Measured properties

Task: give the experimental result for Tb (P63/mmc, 2 atoms per cell, 293 K).
Answer: unit cell volume 64 Å³

Task: give the experimental result for TiRh3 (Pm-3m, 4 atoms per cell, annealed at 600 to 900 C).
Answer: unit cell volume 57 Å³

Task: give the experimental result for Gd(OH)3 (hexagonal, P63/m, Z = 2).
Answer: unit cell volume 124 Å³

Q: What unit cell volume has been measured for BaTiO3 (Pm-3m, 5 atoms per cell, diffraction)?
A: 64 Å³.

Q: What unit cell volume has been measured for BeSe (sphalerite, F-43m, 8 atoms per cell)?
A: 135 Å³.

Task: give the experimental result for Rb2NaCrCl6 (cubic, Fm-3m, 40 atoms per cell).
Answer: unit cell volume 1030 Å³

Task: give the experimental result for H9C4SNO4 (Pc, Z = 2, 133 K, diffraction).
Answer: unit cell volume 367 Å³

Task: give the experimental result for Sc3Mn2Ga6 (Pnma, Z = 4, diffraction).
Answer: unit cell volume 729 Å³

Q: What unit cell volume has been measured for Ag2SeO4 (Fddd, 56 atoms per cell, diffraction)?
A: 818 Å³.

Q: What unit cell volume has been measured for K2MnSO4F3 (Pbcn, Z = 4, diffraction)?
A: 661 Å³.

Task: give the experimental result for Ag3AsS3 (R3c, hexagonal axes, Z = 6, 300 K, diffraction).
Answer: unit cell volume 883 Å³

Q: What unit cell volume has been measured for PtO2 (Pnnm, Z = 2, experimental value quoted from Range et al. 1987)?
A: 64 Å³.

Task: give the experimental result for Cs2LiTmCl6 (elpasolite (cubic K2NaAlF6 type), Fm-3m, Z = 4, powder X-ray diffraction).
Answer: unit cell volume 1140 Å³

Q: What unit cell volume has been measured for Ba (cubic, Im-3m, 2 atoms per cell)?
A: 126 Å³.

Q: What unit cell volume has been measured for NaPb3 (Pm-3m, Z = 1, diffraction)?
A: 116 Å³.

Q: What unit cell volume has been measured for K2MnF4 (K2NiF4 type, tetragonal, I4/mmm, Z = 2, X-ray powder diffraction)?
A: 232 Å³.

Q: What unit cell volume has been measured for Li2Ni2Mo3O12 (Pnma, Z = 4, ceramic, Pmcn setting, powder XRD)?
A: 925 Å³.

Q: What unit cell volume has been measured for ThFe2Si2 (I4/mmm, Z = 2, diffraction)?
A: 160 Å³.

Q: What unit cell volume has been measured for BaP2H12C5Cl2O11 (C2/m, 132 atoms per cell, 120 K, diffraction)?
A: 1520 Å³.

Task: give the experimental result for Li3ScB2O6 (P21/c, Z = 2, 293 K, diffraction).
Answer: unit cell volume 232 Å³

Task: give the experimental result for C14H8N2OS (P-1, 52 atoms per cell, 298 K, diffraction).
Answer: unit cell volume 588 Å³

Task: give the experimental result for PbSb4Te7 (trigonal, P-3m1, Z = 1).
Answer: unit cell volume 386 Å³

Q: What unit cell volume has been measured for U3Si2 (tetragonal, P4/mbm, Z = 2)?
A: 208 Å³.

Q: What unit cell volume has been measured for Mg7Si2H6O14 (P63, Z = 2, diffraction)?
A: 511 Å³.

Q: What unit cell volume has been measured for CoS2 (Pa-3, 12 atoms per cell, 295 K, diffraction)?
A: 170 Å³.

Task: give the experimental result for Na2Al2Sb3 (P21/c, Z = 8, 293 K, diffraction).
Answer: unit cell volume 1570 Å³

Task: give the experimental result for Cd3As2 (D5_9 type, P42/nmc, Z = 8).
Answer: unit cell volume 1020 Å³

Task: give the experimental result for K2CaH2S2O9 (P21/m, Z = 2, diffraction).
Answer: unit cell volume 424 Å³

Task: give the experimental result for BiSe (P-3m1, Z = 6, X-ray diffraction).
Answer: unit cell volume 341 Å³

Q: What unit cell volume has been measured for Sr2LiCoN2 (P42/mnm, Z = 2, single crystal, 293 K, single-crystal X-ray diffraction)?
A: 215 Å³.

Task: give the experimental result for H2C3Br (P212121, Z = 16, 260 K, diffraction).
Answer: unit cell volume 1400 Å³

Task: give the experimental result for Li2BPt3 (P4332, 24 atoms per cell, diffraction).
Answer: unit cell volume 308 Å³